DFT results

fluorite-type SrCl2 in Fm-3m was studied in BLYP, where its rigidity modulus μ of the isotropic aggregate equals 12.1 GPa, its isotropic Young's modulus equals 32.1 GPa, its Poisson coefficient ν in the isotropic approximation equals 0.328, its elastic stiffness c11 equals 63.1 GPa, its elastic stiffness c12 equals 15.1 GPa and its elastic stiffness c13 equals 15.1 GPa. In the lab, it shows a shear modulus of 14.34 GPa (fluorite, single crystal, 300 K, isotropic Hill average from single-crystal elastic constants, ultrasonic pulse), a Poisson's ratio of 0.327 (fluorite, single crystal, 298 K, isotropic Hill average from single-crystal elastic constants, Brillouin scattering), a C11 of 68 GPa (fluorite, single crystal, 300 K, ultrasonic) and a C12 of 17.3 GPa (195 K, ultrasonic pulse echo).

Within HSE06 hybrid DFT, C$_7$H$_8$N$_2$O$_2$ in No. 9 is found to have a calculated E$_{gap}$ of 2.71 eV. In the lab, it shows an optical gap of 2.49 eV (powder, diffuse reflectance).

Within r2SCAN with HSE06 band edges, a F dopant on an O site (F$_{\mathrm{O}}$) in Ga$_2$GeO$_5$ in No. 63 (Wyckoff site 8f, x = 0, y = 0.31, z = 0.59, optimal growth conditions for forming this defect) is found to have a defect formation enthalpy with the Fermi energy at midgap of -0.61 eV.

Within r2SCAN meta-GGA, intermetallic IrPd$_3$Al$_4$ in No. 123 is found to have a bulk elastic modulus of 188 GPa.

Within HSE06 hybrid DFT, an Al dopant on a Ti site complexed with a Mg dopant on a Ti site (Al$_{\mathrm{Ti}}$–Mg$_{\mathrm{Ti}}$) in anatase TiO$_2$ is found to have a net magnetic moment of the defect with charge -3 of 0 μ_B.

NaAs (sodium arsenide) in No. 14 was studied in r2SCAN meta-GGA, where its m$_e$* (3° from a*) equals 0.28 mₑ, its electron effective mass along [010] equals 0.40 mₑ and its electron effective mass m$_e$* at 3° from c equals 0.50 mₑ.

Sr4BeCdP2As2 in Pm was studied in DFT (PBEsol), where its volume equals 27.0 Å^3/atom.

Within r2SCAN+U+rVV10, TlFe$_2$AuI$_8$ (thallium iron gold iodide) in No. 12 is found to have an average Tl Bader charge of 0.64 e, an average Fe Bader charge of 1.11 e, an average Au Bader charge of 0.14 e and an average I Bader charge of -0.37 e.

Within PET-OMat-S (machine-learned potential), intermetallic WPt$_2$Ni in No. 139 (remark: without LO-TO splitting) is found to have a highest phonon wavenumber at q = 0 (without LO–TO splitting) of 193 cm⁻¹.

A Mg dopant on a Zn site (Mg$_{\mathrm{Zn}}$) (site 2 of 3) in intermetallic Ca$_5$Zn$_3$ in No. 69 (on 1 of 12 sublattice sites) was studied in PET-OMat-S (machine-learned potential), where its energy of substitution equals 0.68 eV.

Within r2SCAN with HSE06 band edges, In on the Sn site (In$_{\mathrm{Sn}}$) in In$_4$Sn$_3$O$_{12}$ (indium tin oxide) in No. 1 (Wyckoff position 1a (0.26, 0.08, 0.54)) is found to have a photoluminescence linewidth at 300 K for recombination of a conduction-band electron with the defect in charge state 0 of 0.62 eV.

Within r2SCAN meta-GGA, intermetallic Ti$_4$Fe$_3$Ni in No. 47 is found to have a ħω_p of 4.51 eV, an RMS Fermi velocity of 4.42 ×10⁵ m/s, a figure of merit ρ$_{0λ}$ of 11.2 ×10⁻¹⁶ Ω m², a lowest Drude plasma frequency of 4.16 eV, a maximum plasma frequency of 4.77 eV and a product of bulk resistivity and mean free path (ρ$_{0λ}$) along the optimal axis of 9.72 ×10⁻¹⁶ Ω m².

Within r2SCAN+rVV10, KCdCl$_3$ (potassium cadmium chloride) in No. 62 is found to have an E$_{hull}$ of 0.0 meV/atom, an E$_{coh}$ of 3.06 eV per atom and a ρ of 3.42 g cm⁻³. In experiments on it, the density is 3.33 g/cm³ (E24).

Within r2SCAN meta-GGA, Pd$_5$SnAs$_2$ (palladium tin arsenide) in No. 71 is found to have a near-Fermi-level density of states (DOS, window half-width ≈ 0.2 eV) of 0.472 states/eV per atom.

intermetallic Sc$_4$Pd$_2$ZnIn in No. 166 was studied in r2SCAN meta-GGA, where its unsigned quadrupole coupling constant (QCC) of Zn equals 2.65 MHz, its highest nuclear quadrupole resonance frequency of zinc equals 0.795 MHz, its EFG tensor eigenvalue V$_{zz}$ for In equals -1.04 ×10²¹ V/m², its η of the EFG at In equals 0.00, its unsigned quadrupole coupling constant (QCC) of In equals 19.4 MHz and its highest nuclear quadrupole resonance frequency of indium equals 3.23 MHz.

Within r2SCAN+SOC, n-type conduction in half-Heusler SnPdHf in No. 216 (remark: The undoped crystal's own electrons and holes change the coefficient by 10 μV/K or more up to 10¹⁹ per cm³ at 600 K and up to 10²⁰ at 900 K, and the second set's often at heavier doping and lower temperature too. Those values hang on the gap, and on giving electrons and holes the same relaxation time. HSE06 gives these bands a gap of 0.57 eV) is found to have a (PF/τ)_max (300 K) of 13 ×10¹⁰ W/(m K² s), a (PF/τ)_max (600 K) of 36 ×10¹⁰ W/(m K² s) and a (PF/τ)_max (900 K) of 63 ×10¹⁰ W/(m K² s).

Within r2SCAN meta-GGA, the intermetallic Sc$_3$IrZn$_2$(130) surface in No. 65 (top layer 3 Sc, then IrZn$_2$) is found to have a work function Φ of 3.40 eV.

Within HSE06 hybrid DFT, Na$_2$UTi$_2$Te$_6$ (sodium uranium titanium telluride) in No. 12 is found to have a calculated E$_{gap}$ of 0.70 eV.

Within r2SCAN meta-GGA, Zr2Co6B in Fm-3m (remark: metallic, and in good metals electrons carry most of the heat) is found to have a K/G of 2.32, a longitudinal elastic wave velocity (v$_l$) of 6.22 km s⁻¹, a shear wave velocity of 3.26 km s⁻¹, an average speed of sound of 3.64 km s⁻¹, a Debye temperature T$_D$ of 476 K and a minimum phonon thermal conductivity of 1.4 W/(m·K).

Within r2SCAN+rVV10, GaMnBa₂Te₅ in Cmc2₁ is found to have a DOS at the Fermi level of 0.21 per eV per atom.

Within r2SCAN meta-GGA, intermetallic Zr$_3$Zn$_2$In in No. 123 is found to have a 5p orbital population per In atom (occupied states) of 2.3 and a DOS-weighted average of E − E$_F$ over occupied In 5p states of -2.85 eV.

Within r2SCAN meta-GGA, AgNa$_2$AsO$_4$ in No. 31 is found to have an E$_{hull}$ of 5 meV/atom, an E$_{coh}$ of 3.90 eV per atom and a ρ of 4.11 g cm⁻³.

Within DFT (PBEsol), OsCs$_2$O$_2$F$_4$ in No. 12 (-2.4% uniaxial strain parallel to [001]) is found to have a volume of 18.3 Å^3/atom.

Within GW (G0W0 from r2SCAN), K2NaH2F in Cm (-2.4% biaxial strain in the (001) plane) is found to have a calculated direct band gap of 6.543 eV.